First-principles data

r²SCAN predicts that La2CoAgN (P4/mmm) has an energy above the convex hull of 93 meV per atom, a cohesive energy Ec of 4.68 eV/atom, an electronic density of states at the Fermi level N(EF) of 0.60 per eV per atom, a bare Sommerfeld coefficient of 7.05 mJ/(mol K²) and a ρ_calc of 7.37 g/cc. r²SCAN predicts that In2O(PO4) (P-1) has a vib. entropy (50 K) of 12.0 J/(mol K), a vib. entropy (100 K) of 41.6 J/(mol K), a vib. entropy (200 K) of 102.4 J/(mol K), a vib. entropy (298 K) of 152.8 J/(mol K), a vib. entropy (600 K) of 265.6 J/(mol K) and a vib. entropy (1000 K) of 360.0 J/(mol K). PBEsol+DMFT gives the Co3Ni (1 1 1) surface (Pm-3m) (6.0 Å film) a Sommerfeld constant of 105.92 mJ/(mol K²). r²SCAN gives Sr2Zn3Al5 (Ibam) an energy above the convex hull of 17 meV per atom, a cohesive energy Ec of 2.90 eV/atom, an electronic density of states at the Fermi level N(EF) of 0.34 per eV per atom, a bare Sommerfeld coefficient of 8.1 mJ/(mol K²) and a ρ_calc of 4.04 g/cc. r²SCAN predicts that La2CuAu3Ga4 (P-4m2) has an energy above the convex hull of 13 meV per atom, a cohesive energy Ec of 4.03 eV/atom, an electronic density of states at the Fermi level N(EF) of 0.54 per eV per atom, a bare Sommerfeld coefficient of 12.7 mJ/(mol K²), a ρ_calc of 9.91 g/cc and a formation energy with SOC of -0.715 eV/atom. PET-MAD, harmonic, on a structure that the potential relaxed and DFT didn't gives In2GeSe5 (Cmc2_1) an edge ratio ν_high/ν_low of the lowest-lying vibrational band gap predicted by an ML potential (1 for a gapless spectrum) of 1.06, a vibrational zero-point energy calculated with a machine learning force field of 25.8 meV per atom and a vibrational entropy at 298 K by a learned potential of 326.4 J/(mol K). PBEsol+DMFT gives ordered Nb0.8Ta0.2C (I4/m) a Sommerfeld constant of 1.742 mJ/(mol K²). r²SCAN predicts that CaY2Ni9 (R3m) has an energy above the convex hull of 6 meV per atom, a cohesive energy Ec of 4.63 eV/atom, an electronic density of states at the Fermi level N(EF) of 0.71 per eV per atom, a bare Sommerfeld coefficient of 20.0 mJ/(mol K²) and a ρ_calc of 7.33 g/cc. PBEsol+DMFT predicts that D022 VPt3 (I4/mmm) (-2% uniaxial strain along [001]) has a Sommerfeld constant of 15.240 mJ/(mol K²). r²SCAN predicts that CaMg2SbAs (P3m1) has a S(298.15 K) of 164.20 J/(mol K). r²SCAN gives TiNiPdGa (F-43m) an energy above the convex hull of 49 meV per atom, a cohesive energy Ec of 4.64 eV/atom, an electronic density of states at the Fermi level N(EF) of 0.83 per eV per atom, a bare Sommerfeld coefficient of 7.84 mJ/(mol K²) and a ρ_calc of 8.53 g/cc. r²SCAN predicts that Ag5Al (C2/m) has an energy above the convex hull of 27 meV per atom, a cohesive energy Ec of 3.02 eV/atom, an electronic density of states at the Fermi level N(EF) of 0.28 per eV per atom, a bare Sommerfeld coefficient of 3.90 mJ/(mol K²) and a ρ_calc of 9.28 g/cc. PBEsol+DMFT predicts that BaCrNiAs2 (I-4m2) (at 8 GPa) has a Sommerfeld constant of 28.965 mJ/(mol K²). r²SCAN gives MgAg6In (Amm2) an energy above the convex hull of 7 meV per atom, a cohesive energy Ec of 2.75 eV/atom, an electronic density of states at the Fermi level N(EF) of 0.30 per eV per atom, a bare Sommerfeld coefficient of 5.76 mJ/(mol K²) and a ρ_calc of 9.13 g/cc. r2SCAN+rVV10 predicts that Sn4Se3S2 (C2/m) has an energy above the convex hull of 73 meV per atom, a cohesive energy Ec of 3.54 eV/atom, an electronic density of states at the Fermi level N(EF) of 0.34 per eV per atom, a bare Sommerfeld coefficient of 7.20 mJ/(mol K²), a ρ_calc of 5.42 g/cc and a formation energy with SOC of -0.411 eV/atom. In experiments on UAsS (P4/nmm), the Sommerfeld coefficient is 21.99 mJ/(mol K²) (at a low temperature, from the heat capacity, on a single crystal) and the density is 9.326 g/cm³ (PbFCl type, X-ray diffraction). r²SCAN gives UAsS (P4/nmm) an energy above the convex hull of 0.0 meV per atom, a cohesive energy Ec of 5.25 eV/atom, an electronic density of states at the Fermi level N(EF) of 0.53 per eV per atom, a bare Sommerfeld coefficient of 3.78 mJ/(mol K²), a ρ_calc of 8.91 g/cc and a formation energy with SOC of -1.466 eV/atom. PBEsol+DMFT predicts that Ti2AuB2 (Cmmm) has a Sommerfeld constant of 4.620 mJ/(mol K²). r2SCAN, harmonic gives WRh2 (Pnma) a r2SCAN first phonon gap ω_top/ω_bottom (no gap = 1) of 1, a zero-point energy (r2SCAN) of 32.7 meV per atom and a r2SCAN vibrational entropy at 298 K of 93.0 J/(mol K). r²SCAN predicts that Co2Ni (C2/m) has an energy above the convex hull of 23 meV per atom, a cohesive energy Ec of 4.70 eV/atom, an electronic density of states at the Fermi level N(EF) of 0.93 per eV per atom, a bare Sommerfeld coefficient of 6.57 mJ/(mol K²) and a ρ_calc of 9.18 g/cc. r²SCAN gives Sc2VAl3 (R-3m) an energy above the convex hull of 0.0 meV per atom, a cohesive energy Ec of 4.39 eV/atom, an electronic density of states at the Fermi level N(EF) of 0.52 per eV per atom, a bare Sommerfeld coefficient of 7.38 mJ/(mol K²) and a ρ_calc of 3.38 g/cc. r²SCAN predicts that Mn2CoIr (I-4m2) has an energy above the convex hull of 79 meV per atom, a cohesive energy Ec of 4.83 eV/atom, an electronic density of states at the Fermi level N(EF) of 0.65 per eV per atom, a bare Sommerfeld coefficient of 6.12 mJ/(mol K²), a ρ_calc of 11.46 g/cc and a formation energy with SOC of -0.251 eV/atom. r2SCAN+rVV10 predicts that BiIn2Se4I (Pnma) has a heat capacity at 50 K and constant volume of 96.8 J/(mol K), a heat capacity at 100 K and constant volume of 155.2 J/(mol K), a heat capacity at 200 K and constant volume of 185.6 J/(mol K), a heat capacity at 298 K and constant volume of 192.8 J/(mol K), a heat capacity at 600 K and constant volume of 197.6 J/(mol K) and a heat capacity at 1000 K and constant volume of 199.2 J/(mol K). r²SCAN predicts that W3Rh2Ir3 (Immm) has an energy above the convex hull of 58 meV per atom, a cohesive energy Ec of 7.27 eV/atom, an electronic density of states at the Fermi level N(EF) of 0.55 per eV per atom, a bare Sommerfeld coefficient of 10.40 mJ/(mol K²), a ρ_calc of 18.98 g/cc and a formation energy with SOC of -0.246 eV/atom. GGA-PBEsol predicts that Mg2PtAg (P4/mmm) has a lowest q = 0 optical phonon frequency ν_opt (minus sign if imaginary) of 84.21 cm⁻¹, an average linear thermal expansion coefficient at 300 K of 16.06 10⁻⁶/K, an overall Grueneisen parameter (T = 300 K) of 1.898, a Cp at 300 K of 96.56 J/(mol K) and a S(298.15 K) of 140.96 J/(mol K).